| Compound | Space group | Case | observed | Functional | Result |
|---|---|---|---|---|---|
| manganese iodide (MnI2) | P-3m1, trigonal | - | a = 4.16 Å | vdW-DF2 | lattice constant a 4.281 Å; lattice constant c 7.018 Å |
| Cu3FeSe4 | P-43m | - | - | GGA-PBEsol | lattice constant a 5.439 Å |
| SrPdCuAsSb | P4/nmm | - | - | r²SCAN | lattice constant a 4.565 Å; lattice constant c 10.13 Å; density 7.145 g/cm³; mean distance to the nearest neighbour 2.726 Å; shortest distance between two atoms 2.512 Å |
| Ge2TeSe6 | C2/m, monoclinic | (010) in-plane biaxial strain of -0.8% | - | r2SCAN+rVV10 | lattice constant a 16.09 Å; lattice constant b 3.719 Å; lattice constant c 7.556 Å; density 5.662 g/cm³; mean distance to the nearest neighbour 2.587 Å; shortest distance from Te to its first shell of neighbours 2.767 Å |
| Ba2WO5 | Pnma, orthorhombic | uniaxial strain ∥ [100]: +2.4% | Ba2WO5 (Pnma): a = 7.383, b = 5.714, c = 11.47 Å (single crystal, single-crystal X-ray diffraction, on the paper's own axes) | r²SCAN | lattice constant a 7.600 Å; lattice constant b 5.722 Å; lattice constant c 11.44 Å; density 7.192 g/cm³; mean distance to the nearest neighbour 2.095 Å; shortest distance from W to its first shell of neighbours 1.832 Å |
| α-Sr2CrO4 | - | - | a = 3.819, c = 12.505 Å (powder XRD) | r²SCAN | lattice constant a 3.786 Å; lattice constant c 12.65 Å; density 5.335 g/cm³; mean distance to the nearest neighbour 2.091 Å; shortest distance between two atoms 1.893 Å |
| B2 nickel monoaluminide | - | - | a = 2.887 Å (298 K) | B3LYP | lattice constant a 2.891 Å |
| ordered Cd0.6Hg0.4S | R3m, rhombohedral | uniaxial strain ∥ [0001]: -3% | - | HSE | lattice constant a 4.211 Å; lattice constant c 49.53 Å; density 5.885 g/cm³; mean distance to the nearest neighbour 2.541 Å; shortest distance from Hg to its first shell of neighbours 2.550 Å; longest distance from Hg to its first shell of neighbours 2.555 Å |
| magnesium orthosilicate (Mg2SiO4) | P-3m1, trigonal | tellurium on the silicon site, substituted fraction x = 1/6 | - | HSE | lattice constant a 6.039 Å; lattice constant c 4.875 Å; mean distance from the doped site to its 4 nearest neighbours 1.980 Å; change in volume per atom 3.837 % |
| wurtzite magnesium telluride | P63mc, hexagonal | - | a = 4.54, c = 7.395 Å | rVV10 | lattice constant a 4.615 Å; lattice constant c 7.501 Å |
| indium monosulfide (InS) | Pnnm, orthorhombic | rhodium on the indium site, substituted fraction x = 1/16 | - | HSE | lattice constant a 4.427 Å; lattice constant b 10.81 Å; lattice constant c 4.013 Å; mean distance from the doped site to its 4 nearest neighbours 2.396 Å; change in volume per atom -6.008 % |
| NdNiAl2 | Cmcm, orthorhombic | uniaxial strain ∥ [001]: +2% | - | GGA-PBEsol | lattice constant a 4.042 Å; lattice constant b 10.31 Å; lattice constant c 7.049 Å; density 5.808 g/cm³; mean distance to the nearest neighbour 2.532 Å; shortest distance from Al to its first shell of neighbours 2.452 Å |
| Mn2Co3Ga | P-3m1, trigonal | - | - | GGA-PBEsol | lattice constant a 3.975 Å; lattice constant c 9.760 Å; density 8.864 g/cm³; mean distance to the nearest neighbour 2.419 Å |
| Ru2B3 | P63/mmc, hexagonal | (11-20) in-plane biaxial strain of +1% | unstrained Ru2B3 (hexagonal, P63/mmc): a = 2.905, c = 12.81 Å, density 8.32 g/cm³ (theoretical density) | r²SCAN | lattice constant a 2.927 Å; lattice constant c 12.90 Å; density 8.209 g/cm³; mean distance to the nearest neighbour 2.059 Å; shortest distance from Ru to its first shell of neighbours 2.193 Å; longest distance from Ru to its first shell of neighbours 2.209 Å |
| BaPb2S3 | P-3m1, trigonal | phosphorus on the sulfur site (next to 3 Ba and 3 Pb), P doping level: 16.7% | - | r²SCAN | lattice constant a 4.313 Å; lattice constant c 10.63 Å; mean distance from the doped site to its 6 nearest neighbours 3.059 Å; change in volume per atom -0.701 % |
| Zr2V3Cr | R-3m, rhombohedral | - | - | r²SCAN | lattice constant a 5.348 Å; lattice constant c 11.70 Å; density 6.657 g/cm³; mean distance to the nearest neighbour 2.614 Å |
| ordered Sc0.4Ga0.2Al0.4N | R-3m, rhombohedral | tin on the gallium site, substituted fraction x = 1/4 | - | r²SCAN | lattice constant a 3.036 Å; lattice constant c 37.08 Å; mean distance from the doped site to its 6 nearest neighbours 2.154 Å; change in volume per atom 1.372 % |
| Ba2BiFeS5 | Pnma, orthorhombic | - | a = 12.096, b = 8.893, c = 8.824 Å (orthorhombic Pnma, powder, 300 K, synchrotron XRPD Rietveld, on the paper's own axes) | GGA-PBEsol | lattice constant a 11.931 Å; lattice constant b 8.847 Å; lattice constant c 8.568 Å |
| ordered WGe0.75Si1.25 | Amm2, orthorhombic | arsenic on the silicon site (next to 3 Ge, 2 Si and 5 W), substituted fraction x = 1/15 | - | r²SCAN | lattice constant a 9.228 Å; lattice constant b 4.617 Å; lattice constant c 7.964 Å; mean distance from the doped site to its 10 nearest neighbours 2.680 Å; change in volume per atom 0.694 % |
| VInF3 | Pm-3m | -3% biaxial strain in the (111) plane | - | HSE | lattice constant a 4.177 Å; density 5.091 g/cm³; mean distance to the nearest neighbour 2.248 Å; shortest distance from F to its first shell of neighbours 2.089 Å; longest distance from F to its first shell of neighbours 2.089 Å; strain normal to the (111) plane 3.689 % |
| Hf2TaSe3Te3 | P3m1, trigonal | - | - | r2SCAN+D3(BJ) | lattice constant a 3.754 Å; lattice constant c 19.61 Å; density 8.030 g/cm³; mean distance to the nearest neighbour 2.735 Å; shortest distance from Se to its first shell of neighbours 2.627 Å; longest distance from Se to its first shell of neighbours 2.671 Å |
| germyl chloride (GeH3Cl) | Cmc21, orthorhombic | at 1 GPa | - | HSE06+D3 | lattice constant a 6.907 Å; lattice constant b 5.395 Å; lattice constant c 8.124 Å; density 2.438 g/cm³; mean distance to the nearest neighbour 1.650 Å |
| In3Ga4Sb3As4 | R3m, rhombohedral | (10-10) in-plane biaxial strain of -2% | - | r²SCAN | lattice constant a 4.311 Å; lattice constant c 72.20 Å; density 5.624 g/cm³; mean distance to the nearest neighbour 2.541 Å; shortest distance from As to its first shell of neighbours 2.427 Å; longest distance from As to its first shell of neighbours 2.625 Å |
| Hf5Te8 | C2/m, monoclinic | sulfur on the tellurium site (site 1 of 3), substituted fraction x = 1/16 | - | r²SCAN | lattice constant a 13.29 Å; lattice constant b 8.030 Å; lattice constant c 9.448 Å; mean distance from the doped site to its 4 nearest neighbours 2.660 Å; change in volume per atom -2.015 % |